Computed values

| formula | symmetry | case | method | remark | result | measured |
|---|---|---|---|---|---|---|
| TaNiAl | Amm2 | - | DFT-r2SCAN | - | ΔH_f -0.46 eV per atom | - |
| TiGeMoS4 | P1 | - | r²SCAN+rVV10 | - | ΔH_f -1.00 eV per atom | - |
| CaPd4Ge2 | P4_2/mnm | (001) surface plane, 7.7 Å slab | DFT-HSE06 | - | calculated energy band gap 0.00 eV | - |
| Ca2ZnSb2 | Cmc21 | - | HSE06 with spin–orbit coupling | - | thermopower S (undoped, a direction, 300 K) -684 uV/K; thermopower S (undoped, a direction, 600 K) -375 uV/K; thermopower S (undoped, a direction, 900 K) -274 uV/K; undoped thermopower at 900 K with ∇T along b 192 uV/K | - |
| Ga2SiTe | I-42d | - | Boltzmann equation in r²SCAN | - | relative coherence contribution to the lattice thermal conductivity at 300 K (BTE, r2SCAN) 0.88 %; ratio of κ_L in the most conductive direction to that in the least conductive at 300 K (Boltzmann transport, r²SCAN) 1.12; smallest eigenvalue of the κ_L tensor at 300 K (r2SCAN-BTE) 10.89 W/(m·K); average relative linewidth ⟨Γ/ω⟩ at 300 K from the r2SCAN phonon Boltzmann equation 0.58 %; average lattice thermal conductivity at 300 K (r2SCAN) 11.8 W/(m·K) | - |
| AcRuTlH6 | P3m1 | - | DFT-HSE06 | - | calculated energy band gap 2.56 eV | - |
| RaSr2PdO5 | Immm | -1.6% uniaxial strain along [010] | DFT-PBEsol | - | density of states within about 0.2 eV of the Fermi energy 0.448 states/eV per atom; strain energy 2.189 meV/atom; σ (uniaxial, tension positive) -2.687 GPa | - |
| MnTe2 | P-3m1 | - | r²SCAN+rVV10 | - | volume per atom 26.5 Å³/atom | MnTe2 (Pa-3): volume = 27.89 Å³/atom (diffraction) |
| Ga2AlSb3 | Pmm2 | - | PET-OMAD-S (machine-learned potential) | - | ΔH_f -0.12 eV per atom | - |
| La4Bi2S9 | Pnma | S on Bi's site, site 4c at 0.06 0.25 0.57 | DFT-HSE06 | - | (+1/-1) CTL above the VBM 0.71 eV; (+1/-1) CTL below the CBM 0.99 eV | - |
| NiZnAs | F-43m | substitutional indium on the zinc site (In_Zn), 1 of 8 replaced | DFT-r2SCAN | - | cell length a 5.664 angstrom; average distance from the dopant site to its 4 nearest neighbors 2.525 angstrom; atomic volume change ΔΩ/Ω_0 2.752 % | - |
| Pd4Cu3Ga2 | - | thin (10-10)-oriented layer, ≈7-Å-thick layer with the outermost Cu substituted by Zn, indices in the ordered crystal's lattice basis | DFT-r2SCAN | doubtful | density of states within about 0.2 eV of the Fermi energy 0.361 states/eV per atom | - |
| Mg2Si2AsP3 | C2 | V on Mg's site | r²SCAN with HSE06 band edges | - | ZPL (h⁺ capture at q = 0) 0.98 eV; reorganization energy for hole capture by the q = 0 defect 0.25 eV; average phonon energy ⟨ħω⟩ for hole trapping at a defect of charge 0 30 meV; Huang–Rhys factor (lower bound) for hole capture in the 0 charge state 8.3; classical activation energy for non-radiative capture of a hole by the defect with charge 0 0.53 eV; emission peak energy for radiative hole capture in charge state 0 0.73 eV | - |
| B2 AuZn | Pm-3m | (111) surface, ending in half a plane of Au over Zn | DFT-r2SCAN | - | E_vac − E_F 4.59 eV | - |
| Sr6Os2ON6 | R-3 | - | DFT-r2SCAN | - | magnetic moment per atom 0.00 μB/atom | - |
| RbK2Rh3F12 | R-3m | - | DFT-r2SCAN | - | energy above the convex hull 26 meV/atom; cohesive energy of the solid 3.88 eV per atom; ρ_calc 4.07 g/cc | - |
| NbFe4Zn | F-43m | - | DFT-r2SCAN | - | abs. cross section per particle volume (small sphere in water, 400–700 nm) 12 μm²/μm³; abs. cross section per particle volume (small sphere in water, 700–1350 nm) 4.0 μm²/μm³ | - |
| Sb2Te3 | I41md | - | DFT (LDA) | - | density of states within about 0.2 eV of the Fermi energy 0.201 states/eV per atom | - |
| alpha-quartz SiO2 | - | complex formed by substitutional sulfur on the oxygen site and a copper interstitial defect (S_O–Cu_i) | DFT-HSE06 | S_O–Cu_i(+2) is lower with its parts further apart; S_O(+2) may not be converged; the host may rearrange around S_O(+2) | pair binding energy for p-type limit, E_F = E_v (energy cost of separating the pair) -1.15 eV | - |
| Sc2TiN3 | I4/mmm | substitutional boron on the nitrogen site (B_N) (next to 5 Sc and 1 Ti), 1 of 15 replaced | PBEsol+DMFT | - | largest screened d-shell local moment in the paramagnetic phase 0.054 μB; maximum instantaneous local moment of a d shell 1.407 μB | - |
| Mg2P2Se6 | R-3 | substitutional sulfur on the selenium site (S_Se), growth conditions giving the lowest defect formation energy | r²SCAN+rVV10 with HSE06 band edges | further charges may be stable | formation energy at the VBM for charge state 0 0.03 eV | - |
| ScSbO4 | Cmmm | at 300 kelvin | DFT-r2SCAN | - | v_median of heat carriers along the axis of largest κ 3.8 km/s; median phonon lifetime (heat-carrying modes, κ_max direction) 10 ps | - |
| Fe4Pt | R-3m | - | DFT-r2SCAN | - | magnetic moment per atom 2.43 μB/atom | - |
| Li4MgZr15N20 | Pm | - | DFT-r2SCAN | - | energy width ΔE of the transparent range above the lowest plasmon resonance 0.41 eV; bandwidth of hyperbolic dispersion 0.00 eV; CIELAB chroma 20; perceptual lightness L* 45; a* 0.00; b* (yellowness/blueness) -20 | - |